Computed values

With r2SCAN, we obtain for ordered Hf<sub>0.5</sub>Zr<sub>0.5</sub>Mn<sub>2</sub> (P6<sub>3</sub>mc, no. 186) an energy above hull of 3 meV/atom, a cohesive energy of 4.34 eV/atom, a states at Fermi level of 0.49 per eV per atom, an unenhanced Sommerfeld coefficient of 3.48 mJ/(mol K²), a density of 8.35 g/cm³ and a formation energy with spin-orbit coupling of -0.180 eV/atom.
Calculations on RbCl (P6<sub>3</sub>/mmc, no. 194) with r2SCAN yield an entropy at 298.15 K of 94.12 J/(mol K). Measurements on RbCl (Fm-3m) find a standard entropy of 95.9 J/(mol K) (298 K).
Calculations on CaRu2Si2 (I4/mmm) with r2SCAN yield an energy above hull of 0.0 meV/atom, a cohesive energy of 5.59 eV/atom, a states at Fermi level of 0.29 per eV per atom, an unenhanced Sommerfeld coefficient of 3.40 mJ/(mol K²) and a density of 5.88 g/cm³.
With r2SCAN, we obtain for NdPt<sub>5</sub> (P6/mmm, no. 191) (remark: 4f levels left out) an energy above hull of 0.0 meV/atom, a states at Fermi level of 0.65 per eV per atom, an unenhanced Sommerfeld coefficient of 9.24 mJ/(mol K²), a density of 16.83 g/cm³ and a formation energy with spin-orbit coupling of -0.748 eV/atom. Experimentally, NdPt5 (P6/mmm) has a formation enthalpy of -330 kJ/mol (powder, direct synthesis calorimetry).
With r2SCAN, we obtain for Ti4N3 (Cmmm) an isochoric heat capacity (50 K) of 7.0 J/(mol K), an isochoric heat capacity (100 K) of 39.2 J/(mol K), an isochoric heat capacity (200 K) of 97.3 J/(mol K), an isochoric heat capacity (298 K) of 128.8 J/(mol K), an isochoric heat capacity (600 K) of 161.0 J/(mol K) and an isochoric heat capacity (1000 K) of 169.4 J/(mol K).
Calculations on V<sub>2</sub>MoFe (P4/mmm, no. 123) with r2SCAN yield an energy above hull of 39 meV/atom, a cohesive energy of 4.99 eV/atom, a states at Fermi level of 0.62 per eV per atom, an unenhanced Sommerfeld coefficient of 5.84 mJ/(mol K²) and a density of 7.81 g/cm³.
Calculations on Dy<sub>6</sub>Cu<sub>16</sub>Al<sub>7</sub> (Fm-3m, no. 225) with r2SCAN yield an energy above hull of 0.0 meV/atom, a states at Fermi level of 0.43 per eV per atom, an unenhanced Sommerfeld coefficient of 29.6 mJ/(mol K²), a density of 7.90 g/cm³ and a net moment without 4f moments of 0.67 μB per formula unit.
Calculations on GaB<sub>2</sub>N<sub>2</sub>P (I-4m2, no. 119) with PBEsol yield an entropy at 298.15 K of 65.52 J/(mol K).
With r2SCAN, we obtain for Ag<sub>7</sub>BiSe<sub>6</sub> (R3, no. 146) an energy above hull of 88 meV/atom, a cohesive energy of 2.77 eV/atom, a states at Fermi level of 0.65 per eV per atom, an unenhanced Sommerfeld coefficient of 21.6 mJ/(mol K²), a density of 7.18 g/cm³ and a formation energy with spin-orbit coupling of -0.074 eV/atom.
Calculations on Sr<sub>2</sub>PdGe (Amm2, no. 38) with r2SCAN, harmonic, at constant volume yield a harmonic heat capacity at 298 K by r2SCAN of 97.2 J/(mol K).
With r2SCAN, we obtain for Ce<sub>2</sub>Fe<sub>17</sub>N<sub>3</sub> (R-3m, no. 166) an energy above hull of 105 meV/atom, a cohesive energy of 4.87 eV/atom, a states at Fermi level of 0.48 per eV per atom, an unenhanced Sommerfeld coefficient of 24.9 mJ/(mol K²) and a density of 7.56 g/cm³.
With r2SCAN+rVV10, we obtain for amorphous Hf<sub>0.52</sub>Y<sub>0.48</sub>O<sub>1.76</sub> (remark: a learned potential made the glass) a vibrational entropy at 300 K of 2.53 k_B per atom and a zero-point energy of 63.3 meV/atom.
Calculations on La6PdGa2 (P-62m) with r2SCAN yield an energy above hull of 25 meV/atom, a cohesive energy of 4.21 eV/atom, a states at Fermi level of 0.65 per eV per atom, an unenhanced Sommerfeld coefficient of 13.86 mJ/(mol K²) and a density of 6.70 g/cm³.
Calculations on MgZr<sub>2</sub>In<sub>5</sub> (Pbam, no. 55) with r2SCAN yield an energy above hull of 10 meV/atom, a cohesive energy of 3.48 eV/atom, a states at Fermi level of 0.34 per eV per atom, an unenhanced Sommerfeld coefficient of 6.40 mJ/(mol K²) and a density of 7.42 g/cm³.
With r2SCAN+rVV10, we obtain for As2O2Cl6 (P21/c) a vibrational entropy (50 K) of 55 J/(mol K), a vibrational entropy (100 K) of 124 J/(mol K), a vibrational entropy (200 K) of 231 J/(mol K), a vibrational entropy (298 K) of 310 J/(mol K), a vibrational entropy (600 K) of 468 J/(mol K) and a vibrational entropy (1000 K) of 592 J/(mol K).
With PBEsol+DMFT, we obtain for Co<sub>5</sub>Ni<sub>6</sub>Al (Immm, no. 71) an electronic heat capacity coefficient γ of 205.2 mJ/(mol K²).
With r2SCAN, we obtain for TbPd2Si (Pnma) an energy above hull of 0.0 meV/atom, a states at Fermi level of 0.35 per eV per atom, an unenhanced Sommerfeld coefficient of 3.32 mJ/(mol K²) and a density of 9.46 g/cm³.
Calculations on TiNi<sub>6</sub>Ge (P4/mmm, no. 123) with r2SCAN yield an energy above hull of 2 meV/atom, a cohesive energy of 4.91 eV/atom, a states at Fermi level of 0.33 per eV per atom, an unenhanced Sommerfeld coefficient of 6.16 mJ/(mol K²) and a density of 8.76 g/cm³.
Calculations on Ca<sub>2</sub>CuN<sub>2</sub> (I4/mmm, no. 139) with r2SCAN yield an energy above hull of 31 meV/atom, a cohesive energy of 4.23 eV/atom, a states at Fermi level of 0.52 per eV per atom, an unenhanced Sommerfeld coefficient of 6.20 mJ/(mol K²) and a density of 3.70 g/cm³.
With r2SCAN, we obtain for Li8TaNb7O24 (R3) a vibrational entropy (50 K) of 24 J/(mol K), a vibrational entropy (100 K) of 132 J/(mol K), a vibrational entropy (200 K) of 424 J/(mol K), a vibrational entropy (298 K) of 696 J/(mol K), a vibrational entropy (600 K) of 1288 J/(mol K) and a vibrational entropy (1000 K) of 1772 J/(mol K).
Calculations on Sc4RhPt2Ag (R-3m) with r2SCAN yield an energy above hull of 11 meV/atom, a cohesive energy of 5.48 eV/atom, a states at Fermi level of 0.49 per eV per atom, an unenhanced Sommerfeld coefficient of 9.20 mJ/(mol K²), a density of 9.07 g/cm³ and a formation energy with spin-orbit coupling of -1.000 eV/atom.
With r2SCAN, we obtain for NaInSi2O6 (C2/c) a vibrational entropy (50 K) of 9 J/(mol K), a vibrational entropy (100 K) of 39 J/(mol K), a vibrational entropy (200 K) of 107 J/(mol K), a vibrational entropy (298 K) of 167 J/(mol K), a vibrational entropy (600 K) of 304 J/(mol K) and a vibrational entropy (1000 K) of 422 J/(mol K).
With r2SCAN, we obtain for BaMg<sub>2</sub>(AsO<sub>4</sub>)<sub>2</sub> (R-3, no. 148) an isochoric heat capacity (50 K) of 39 J/(mol K), an isochoric heat capacity (100 K) of 98 J/(mol K), an isochoric heat capacity (200 K) of 186 J/(mol K), an isochoric heat capacity (298 K) of 235 J/(mol K), an isochoric heat capacity (600 K) of 294 J/(mol K) and an isochoric heat capacity (1000 K) of 312 J/(mol K).
With r2SCAN, we obtain for Pt<sub>6</sub>Zn<sub>5</sub>Al (Immm, no. 71) an energy above hull of 0.0 meV/atom, a cohesive energy of 4.47 eV/atom, a states at Fermi level of 0.18 per eV per atom, an unenhanced Sommerfeld coefficient of 5.0 mJ/(mol K²), a density of 14.89 g/cm³ and a formation energy with spin-orbit coupling of -0.688 eV/atom.